Calculated properties

1. scheelite-type YVO4 in I41/a: PBEsol lowest zone-center optical phonon frequency (negative if imaginary) 148.6 1/cm, mean linear expansion coefficient α at 300 K 6.524 ppm/°C, Grüneisen constant γ at 300 K 1.129, heat capacity at constant pressure (300 K) 112.26 J/(mol K), entropy S at T = 298.15 K 109.32 J/(mol K); vs experimental value: YVO4 (I41/amd): linear thermal expansion coefficient 7.3 10⁻⁶/K; YVO4 (zircon, I41/amd): heat capacity 115 J/(mol K) (298 K)
2. YAgSi in Pnma: r2SCAN energy above the convex hull 16 meV/atom, energy of cohesion 4.51 eV per atom, density of states at the Fermi energy 0.12 per eV per atom, bare linear specific-heat coefficient γb 0.84 mJ/(mol K²), D_calc 6.21 g/cm³
3. Cu5Sn4 with 3 of 15 Cu atoms replaced by Ag: r2SCAN relative volume change upon formation from the pure elements -4.13 %, formation energy -0.00289 eV/atom, energy above the convex hull of competing phases 0.044 eV/atom
4. InAl2P2Sb in Cm: r2SCAN lowest zone-center optical phonon frequency (negative if imaginary) 71.99 1/cm, mean linear expansion coefficient α at 300 K 3.970 ppm/°C, Grüneisen constant γ at 300 K 0.571, heat capacity at constant pressure (300 K) 131.94 J/(mol K), entropy S at T = 298.15 K 169.74 J/(mol K)
5. CrRh6Cu in P4/mmm: r2SCAN energy above the convex hull 31 meV/atom, energy of cohesion 5.05 eV per atom, density of states at the Fermi energy 1.02 per eV per atom, bare linear specific-heat coefficient γb 19.28 mJ/(mol K²), D_calc 11.36 g/cm³
6. LiCu2Mn5Te8 in P-4m2: r²SCAN, harmonic high-to-low edge ratio of the lowest-lying vibrational band gap at the r2SCAN level (1 if no gap opens) 1.2, r2SCAN ZPE 24.1 meV/atom, r2SCAN vibrational entropy at 298 K 682 J/(mol K)
7. Zr2Ir3Al9 in Cmcm: r2SCAN energy above the convex hull 0.0 meV/atom, energy of cohesion 5.55 eV per atom, density of states at the Fermi energy 0.10 per eV per atom, bare linear specific-heat coefficient γb 3.5 mJ/(mol K²), D_calc 7.54 g/cm³, energy of formation including the spin-orbit interaction -0.888 eV per atom
8. CeCu2Zn3 in P6/mmm: r2SCAN energy above the convex hull 0.0 meV/atom, energy of cohesion 2.99 eV per atom, density of states at the Fermi energy 0.65 per eV per atom, bare linear specific-heat coefficient γb 9.24 mJ/(mol K²), D_calc 7.83 g/cm³
9. Ca3AuSb2 in Pnma: r²SCAN+rVV10 energy above the convex hull 70 meV/atom, energy of cohesion 3.70 eV per atom, density of states at the Fermi energy 0.29 per eV per atom, bare linear specific-heat coefficient γb 4.08 mJ/(mol K²), D_calc 5.49 g/cm³, energy of formation including the spin-orbit interaction -1.034 eV per atom
10. SrPd2As2 in I4/mmm: PBEsol lowest zone-center optical phonon frequency (negative if imaginary) 32.27 1/cm, mean linear expansion coefficient α at 300 K 17.52 ppm/°C, Grüneisen constant γ at 300 K 2.319, heat capacity at constant pressure (300 K) 126.35 J/(mol K), entropy S at T = 298.15 K 209.10 J/(mol K); vs experimental value: heat capacity 124 J/(mol K) (300 K, relaxation calorimetry)
11. Ba2CoF6 in P-1: r²SCAN+U vibrational contribution to the entropy at 50 K 27.0 J/(mol K), vibrational contribution to the entropy at 100 K 86.4 J/(mol K), vibrational contribution to the entropy at 200 K 193.5 J/(mol K), vibrational contribution to the entropy at 298 K 270.0 J/(mol K), vibrational contribution to the entropy at 600 K 418.5 J/(mol K), vibrational contribution to the entropy at 1000 K 531.9 J/(mol K)
12. glassy Si–La–B–O–N (24.3 at.% Si, 9.7 at.% La, 6.5 at.% B, 32.7 at.% O and 26.8 at.% N): r²SCAN+rVV10 (remark: a learned potential made the glass) lattice vibrational entropy at 300 K 1.82 k_B per atom, zero-point vibrational energy (ZPVE) 99.0 meV/atom
13. GeSe in R-3m: r²SCAN+rVV10 energy above the convex hull 0.0 meV/atom, energy of cohesion 3.62 eV per atom, density of states at the Fermi energy 0.03 per eV per atom, bare linear specific-heat coefficient γb 0.12 mJ/(mol K²), D_calc 5.28 g/cm³; vs experimental value: GeSe (Pnma): cohesive energy 642 kJ/mol (heats of formation); GeSe (orthorhombic, Pnma): density 5.6 g/cm³ (298 K)
14. Ca6Pd2Al in Immm: r2SCAN energy above the convex hull 31 meV/atom, energy of cohesion 3.12 eV per atom, density of states at the Fermi energy 0.56 per eV per atom, bare linear specific-heat coefficient γb 11.88 mJ/(mol K²), D_calc 3.05 g/cm³
15. YTaB4 in P6/mmm: r²SCAN, harmonic, at constant volume isochoric heat capacity at 298 K from r2SCAN harmonic lattice dynamics 97.8 J/(mol K)
16. La3AlO in Pm-3m: r²SCAN+rVV10 vibrational contribution to the entropy at 50 K 26.0 J/(mol K), vibrational contribution to the entropy at 100 K 71.5 J/(mol K), vibrational contribution to the entropy at 200 K 139.0 J/(mol K), vibrational contribution to the entropy at 298 K 184.0 J/(mol K), vibrational contribution to the entropy at 600 K 268.0 J/(mol K), vibrational contribution to the entropy at 1000 K 331.0 J/(mol K)
17. Ir2Ru in Immm: PBEsol+DMFT γel 6.915 mJ/(mol K²)
18. RbMoBr6 in C2/c: r²SCAN+U+rVV10 vibrational contribution to the entropy at 50 K 84.0 J/(mol K), vibrational contribution to the entropy at 100 K 176.8 J/(mol K), vibrational contribution to the entropy at 200 K 297.6 J/(mol K), vibrational contribution to the entropy at 298 K 373.6 J/(mol K), vibrational contribution to the entropy at 600 K 511.2 J/(mol K), vibrational contribution to the entropy at 1000 K 612.8 J/(mol K)
19. amorphous Si57Mg43 oxide: r²SCAN+rVV10 (remark: a learned potential made the glass) lattice vibrational entropy at 300 K 1.78 k_B per atom, zero-point vibrational energy (ZPVE) 93.4 meV/atom
20. Sr3PdAg in P21/c: r2SCAN energy above the convex hull 36 meV/atom, energy of cohesion 2.83 eV per atom, density of states at the Fermi energy 0.57 per eV per atom, bare linear specific-heat coefficient γb 6.75 mJ/(mol K²), D_calc 4.56 g/cm³
21. CaPt3O6 in Cmmm: r²SCAN, quasi-harmonic to first order, at constant pressure, with the electrons' part, if any heat capacity at constant pressure at 300 K (r2SCAN) 185 J/(mol K)
22. Y2CoAl3 in R-3m: r2SCAN energy above the convex hull 32 meV/atom, energy of cohesion 4.42 eV per atom, density of states at the Fermi energy 0.53 per eV per atom, bare linear specific-heat coefficient γb 7.50 mJ/(mol K²), D_calc 4.63 g/cm³
23. La3PtO7 in Cmcm: r2SCAN energy above the convex hull 27 meV/atom, energy of cohesion 6.15 eV per atom, density of states at the Fermi energy 0.40 per eV per atom, bare linear specific-heat coefficient γb 10.3 mJ/(mol K²), D_calc 7.52 g/cm³, energy of formation including the spin-orbit interaction -2.768 eV per atom
24. TiCoCu2 in Fmmm: PBEsol+DMFT γel 4.088 mJ/(mol K²)
25. SrEu2AsCl3 in P4/mmm: r²SCAN+rVV10 energy above the convex hull 49 meV/atom, energy of cohesion 4.30 eV per atom, density of states at the Fermi energy 0.04 per eV per atom, bare linear specific-heat coefficient γb 0.77 mJ/(mol K²), D_calc 4.48 g/cm³
26. CaFeC in P4/nmm: r²SCAN+rVV10 energy above the convex hull 167 meV/atom, energy of cohesion 4.95 eV per atom, density of states at the Fermi energy 0.36 per eV per atom, bare linear specific-heat coefficient γb 2.58 mJ/(mol K²), D_calc 3.73 g/cm³
27. BaPdAu2In4 in R-3m: r2SCAN energy above the convex hull 109 meV/atom, energy of cohesion 3.32 eV per atom, density of states at the Fermi energy 0.48 per eV per atom, bare linear specific-heat coefficient γb 9.04 mJ/(mol K²), D_calc 8.96 g/cm³, energy of formation including the spin-orbit interaction -0.491 eV per atom
28. Nb6RuIr in Pm-3: PBEsol mean linear expansion coefficient α at 300 K 5.380 ppm/°C, Grüneisen constant γ at 300 K 1.576, heat capacity at constant pressure (300 K) 193.44 J/(mol K), entropy S at T = 298.15 K 258.56 J/(mol K)
29. Nb5TcNi2B6 in Amm2, element: Tc: a learned potential, harmonic, on a structure that the potential relaxed and DFT didn't first phononic band gap edge ratio from a machine-learned interatomic potential (upper/lower, 1 when there is no gap) 1.4, zero-point vibrational energy (ZPVE) from a machine-learning interatomic potential 67.0 meV/atom, vibrational entropy at 298 K from a machine-learning potential 246 J/(mol K), centroid of the Tc partial VDOS from a machine-learned force field (MLFF) 181 1/cm, rms displacement of Tc along one axis at 298 K from a machine-learned potential 0.059 angstrom
30. changchengite (IrBiS): PBEsol lowest zone-center optical phonon frequency (negative if imaginary) 80.50 1/cm, mean linear expansion coefficient α at 300 K 7.031 ppm/°C, Grüneisen constant γ at 300 K 1.561, heat capacity at constant pressure (300 K) 69.66 J/(mol K), entropy S at T = 298.15 K 95.58 J/(mol K)
31. Sc4BCl6 in Pbam: r2SCAN vibrational contribution to the entropy at 50 K 20 J/(mol K), vibrational contribution to the entropy at 100 K 81 J/(mol K), vibrational contribution to the entropy at 200 K 207 J/(mol K), vibrational contribution to the entropy at 298 K 299 J/(mol K), vibrational contribution to the entropy at 600 K 480 J/(mol K), vibrational contribution to the entropy at 1000 K 617 J/(mol K)
32. HfTi3 in P6/mmm: a learned potential, harmonic, at constant volume, on a structure that the potential relaxed and DFT didn't MLIP harmonic CV(298 K) 93.6 J/(mol K)